Calculated properties

Formula & Space group & Case & measured & Theory & Remark & Result \\
\hline
Ba5Pt2Ge & I4/mcm & - & - & r2SCAN & - & total m$_{s}$ (with SOC) 0.48 μB per formula unit \\
MgAl2TiO6 & R3 & - & - & r2SCAN & - & energy offset between the first and second valence bands 0.00 eV \\
barytocalcite BaC$_{2}$CaO$_{6}$ & - & vacancy on the Ca sublattice, in the growth environment that most promotes this defect & - & r²SCAN with HSE06 band edges & further charges may be stable & defect formation energy with E$_{F}$ halfway between the VBM and CBM -0.53 eV \\
CoO$_{12}$Re$_{2}$Sr$_{4}$ & R$\bar{3}$m & - & - & r²SCAN+U & - & separation of the two highest valence bands in the VBM spin channel 0.07 eV \\
GaAs0.875P0.125/GaAs on GaAs(110) & - & - & - & HSE06 with spin–orbit coupling & - & electron barrier from GaAs$_{0.875}$P$_{0.125}$ into GaAs -0.0475 eV; hole barrier from GaAs$_{0.875}$P$_{0.125}$ into GaAs -0.0348 eV; calculated E$_{g}$(GaAs$_{0.875}$P$_{0.125}$) 1.39 eV; calculated E$_{g}$(GaAs) 1.30 eV \\
MgTiPt6 & P4/mmm & - & - & r2SCAN & - & average volume per atom 15 Å³ per atom \\
R$\bar{3}$m NaTmS$_{2}$(10$\bar{1}$4)/F$\bar{4}$3m ThNiSn(110) stack & - & - & - & r²SCAN+rVV10 with HSE06 band edges & 4f levels left out & hole barrier from NaTmS$_{2}$ into ThNiSn -2.35 eV; electron barrier from ThNiSn into NaTmS$_{2}$ 0.58 eV \\
Sm2Cu2In & P4/mbm & - & - & r2SCAN & - & bulk resistivity times mean free path along the axis where the product is largest 19.3 ×10⁻¹⁶ Ω m² \\
orthorhombic GeMgN$_{2}$ & - & vacancy on the Mg sublattice & - & r²SCAN with HSE06 band edges & - & ZPL (e⁻ capture at q = -1) 2.07 eV; lattice reorganization energy λ (e⁻ capture, initial q = -1) 0.65 eV; average phonon energy for electron capture in charge state -1 64 meV; lower limit on the Huang–Rhys factor for electron capture by a center of charge -1 10.2; classical activation energy for non-radiative electron capture by a centre of charge -1 0.78 eV; luminescence band maximum for radiative capture of an electron by the defect with charge -1 1.42 eV \\
amorphous Sc49Zr30Hf21 oxide & - & - & - & r²SCAN+rVV10 & a learned potential made the glass & material density 5.62 g/cm3 \\
Br$_{14}$Mn$_{3}$Tl$_{6}$ & P1 & - & - & r²SCAN+U+rVV10 & - & minimum Mn–Br interatomic distance 2.47 Å; minimum Tl–Br interatomic distance 2.70 Å \\
Sr2NiIrGa4 & Amm2 & 193Ir Mössbauer spectrum & - & r2SCAN & - & Ir isomer shift relative to Ir metal 0.67 mm/s \\
Li3NbO4 & I-43m & - & - & r2SCAN & - & self-trapping energy of the electron polaron 0.64 eV; electron polaron level below the CBM 1.83 eV; Nb-site electron polaron level below the conduction band edge 1.83 eV \\
Y3Pd4Ge6 & P21/m & - & - & r2SCAN & - & g(E$_{F}$) 0.34 per eV per atom \\
anatase TiO2 & I41/amd & Mg on Ti's site next to a vacancy of O & - & r2SCAN & - & lowest energy found at a separation of 3.87 Å relative to the nearest-neighbor pair (charge state 0) 0.28 eV; lowest energy found at a separation of 4.24 Å relative to the nearest-neighbor pair (charge state 0) 0.31 eV; lowest energy found at a separation of 4.27 Å relative to the nearest-neighbor pair (charge state 0) -0.18 eV \\
O$_{7}$Rb$_{2}$W$_{2}$ & P2$_{1}$/c & - & - & r2SCAN & - & hull distance 0.0 meV atom⁻¹; cohesive energy 5.78 eV/atom; D$_{calc}$ 6.34 g/cm3; E$_{form}$ (SOC) -2.379 eV/atom \\
B$_{2}$MoO$_{6}$W & R$\bar{3}$ & - & - & r²SCAN+U & - & maximum local magnetic moment 1.82 μ_B; magnetic polarization J 0.00 T; E(lowest non-FM order) − E(FM) -11 meV per magnetic atom \\
P4$_{2}$/mnm GeO$_{2}$(101)/I$\bar{4}$2d AgGaS$_{2}$(101) stack & - & - & - & r²SCAN+rVV10 with HSE06 band edges & - & hole barrier from GeO$_{2}$ into AgGaS$_{2}$ -2.64 eV; electron barrier from AgGaS$_{2}$ into GeO$_{2}$ -1.16 eV \\
Mo$_{3}$S$_{4}$Se$_{4}$W & P$\bar{6}$m2 & - & - & r²SCAN+rVV10 & - & hull distance 29 meV atom⁻¹; cohesive energy 4.95 eV/atom; D$_{calc}$ 6.56 g/cm3; E$_{form}$ (SOC) -0.819 eV/atom \\
TaZn3 & P-6m2 & on the lattice of TaAu3 & - & PBEsol & - & phonon contribution to the basal-plane electrical resistivity at 300 K 30.00 μΩ cm; c-axis ρ$_{e}$-ph at 300 K 77.37 μΩ cm; λ$_{ep}$ 1.132; average distance an electron travels between collisions at 300 K 3.841 nm \\
LiO$_{6}$RuTe & P4$_{2}$nm & - & - & HSE06 & - & calculated E$_{g}$ 1.8 eV \\
C$_{11}$H$_{8}$Cl$_{2}$N$_{2}$OS & P$\bar{1}$ & - & - & r²SCAN+rVV10 shifted to the HSE06 gap & - & RI at 589 nm (35° from the c axis) 1.70; n (λ = 589 nm, E nearly ⊥ bc) 1.84; refractive index at 589 nm in a direction 39° from the b axis 2.05 \\
Cu$_{2}$GeHgSTe$_{3}$ & Cm & - & - & r²SCAN+rVV10 & without LO-TO splitting & ω$_{max}$(Γ) 321 cm⁻¹ \\
(0 1 0)-oriented Nb$_{2}$Ta$_{5}$W$_{5}$ surface & C2/m & - & - & the study of adsorption in HSE06+D4 (starting from r²SCAN's structures) & - & adsorption energy of oxygen from HSE06 with the D4 dispersion correction -2.679 eV \\
Li2MgCoCl6 & R3 & - & - & r²SCAN+U & - & calculated E$_{g}$ 3.3 eV \\
Pb$_{2}$SeTe & Pmn2$_{1}$ & - & PbSe0.5Te0.5 (alloy, Fm-3m): band gap = 0.3 eV (300 K, optical gap) & HSE06 & - & calculated E$_{g}$ 0.9 eV \\
AlN & - & O atom occupying a N lattice site paired with H at an interstitial site & - & HSE06 & - & association energy (($\mathrm{O_{N}}$–$\mathrm{H_{i}}$)$^{+2}$ formed from $\mathrm{O_{N}}^{+1}$ + $\mathrm{H_{i}}^{+1}$, positive if bound) -0.60 eV; association energy (($\mathrm{O_{N}}$–$\mathrm{H_{i}}$)$^{0}$ formed from $\mathrm{O_{N}}^{+1}$ + $\mathrm{H_{i}}^{-1}$, positive if bound) 0.99 eV \\
CoPt3 & Pm-3m & - & - & r2SCAN & metallic, and in good metals electrons carry most of the heat & electronic thermal conductivity at 300 K from the Wiedemann–Franz law (PBEsol) 95 W m⁻¹ K⁻¹; K/G 2.53; longitudinal sound velocity 4.49 km/s; sound velocity v$_{T}$ (shear mode) 2.29 km/s; v$_{m}$ 2.56 km/s; θ$_{D}$ 313 K; κ$_{min}$ 0.85 W m⁻¹ K⁻¹ \\
CuScTe$_{2}$ & P$\bar{4}$m2 & - & - & HSE06+D3(BJ) & - & calculated lowest direct band-gap energy E$_{dir}$ 2.608 eV \\
Ni$_{3}$O$_{4}$Zn & I4/mmm & - & - & r²SCAN+U & - & formation energy from the elements -1.3 eV/atom \\
Cs3Mn2InBr9 & P-3m1 & - & - & HSE06 & - & maximum absolute local magnetic moment on Mn (atomic-sphere integration) 4.50 μ_B; maximum absolute local magnetic moment on In (atomic-sphere integration) 0.21 μ_B \\
InAsP (P content 37.5%)–InAlAs (In content 18.75%) heterointerface, pseudomorphic on InP(001) & - & - & - & HSE06 with spin–orbit coupling & - & electron barrier from InAs$_{0.625}$P$_{0.375}$ into In$_{0.1875}$Al$_{0.8125}$As 0.776 eV; hole barrier from InAs$_{0.625}$P$_{0.375}$ into In$_{0.1875}$Al$_{0.8125}$As 0.280 eV; calculated E$_{g}$(InAs$_{0.625}$P$_{0.375}$) 0.697 eV; calculated E$_{g}$(In$_{0.1875}$Al$_{0.8125}$As) 1.753 eV \\